DFT results

According to DFT-PBE, β-ZrSi [Cmcm] has an average volume per atom of 17.7 Å³ per atom. As measured, ZrSi (Cmcm) has a volume of 17.49 Å³/atom (diffraction).
At the BLYP level, cristobalite-type BPO4 [I-4] shows an average volume per atom of 11.0 Å³ per atom. In the lab, BPO4 (I-4) shows a volume of 10.38 Å³/atom (diffraction).
According to DFT-HSE06, monoclinic Ag(NH3)Br [P2_1/m, No. 11] has a calculated direct band gap of 3.77 eV.
According to r²SCAN+U, orthorhombic MnFeNbO6 [Pna2_1, No. 33] (element: Li) has an average Li intercalation voltage of 3.64 V and a gravimetric capacity when filled with Li of 87 mAh/g.